Computed values

formula & space group & system & functional & calculated energy band gap [eV] & experimental value \\
\hline
RhSeCl & C2/m & - & r2SCAN+rVV10 & 1.0 & RhSeCl (P63mc): band gap = 1.4 eV (powder, 295 K, transmission EELS onset) \\
zinc-blende CdTe & - & +1.2% biaxial strain in the (001) plane & PBE0 & 2.0 & unstrained CdTe (zinc blende, F-43m): band gap = 1.5 eV \\
AuI6Li5 & P3m1 & - & DFT-HSE06 & 2.4 & - \\
akimotoite (MgO3Si) & - & at 12 GPa & DFT-PBE & 6.5 & MgO3Si (enstatite, Pbca) at ambient pressure: band gap = 8.8 eV (300 K, normal-incidence specular reflectance) \\
AgBr6NaRb2 & I4/m & - & DFT-HSE06 & 1.0 & - \\
BN & Fmm2 & +3% biaxial strain in the (010) plane & GW (G0W0 from PBEsol) & 4.7 & unstrained BN (h-BN, P63/mmc): band gap = 6.1 eV \\
zinc-blende Si0.5Ge0.5 & - & (110) slab, 21.8 Å film, hydrogen-capped & HSE06@PBE & 1.4 & Si0.5Ge0.5 (alloy, amorphous): optical gap = 1.43 eV (film, hydrogenated a-Si,Ge:H, about 50 at.% Ge, magnetron sputtered, Tauc plot) \\
Bi2O2S & Pnnm & - & DFT-HSE06 & 1.6 & - \\
Hf4Nb5H7 & I4mm & - & DFT-r2SCAN & 0.0 & - \\
B1 CsF & - & +3% biaxial strain in the (001) plane & PBEsol+D3 & 5.2 & unstrained CsF (Fm-3m): band gap = 10.0 eV \\
Au4Li2S3 & I-42m & - & DFT-HSE06 & 1.9 & - \\
As2Li2MgZn & P-4m2 & - & HSE06@PBE & 1.8 & - \\
PtSSi & P2_1/c & - & DFT-r2SCAN & 1.1 & - \\
CaBi3O4Cl3 & I4mm & - & DFT-HSE06 & 2.1 & - \\
LuN2 & Fm-3m & - & AM05 & 0.0 & - \\
AlBaGeH & P3m1 & +2% biaxial strain in the (0001) plane, other dimensions held & HSE06@PBE & 1.1 & - \\
rutile GeO2 & - & +1% biaxial strain in the (001) plane & GW (G0W0 from PBE) & 3.6 & unstrained GeO2 (rutile, P42/mnm): band gap = 4.6 eV \\
H2K2P & Imm2 & - & DFT-r2SCAN & 1.4 & - \\
AgClCsI & Cmc2_1 & - & DFT-HSE06 & 3.6 & - \\
BiNa3O3 & R-3 & - & DFT-PBE & 2.9 & - \\
3C-CSi & F-43m & - & DFT-HSE06 & 2.3 & band gap = 2.2 eV (β (cubic, diamond-type)) \\
Li5Ti3O8 & F222 & - & DFT-r2SCAN & 0.4 & - \\
ordered Mg0.5Zn0.5O & P-6m2 & +2% uniaxial strain along [1-100] & GW (G0W0 from PBEsol) & 3.0 & Mg0.5Zn0.5O (alloy): band gap = 4.5 eV (film, metastable solid solution) \\
rock-salt BaS & Fm-3m & -1% biaxial strain in the (001) plane & GLLB-SC & 4.3 & unstrained BaS (NaCl type, Fm-3m): band gap = 3.81 eV (single crystal, 2 K, indirect, X conduction band to Gamma valence band) \\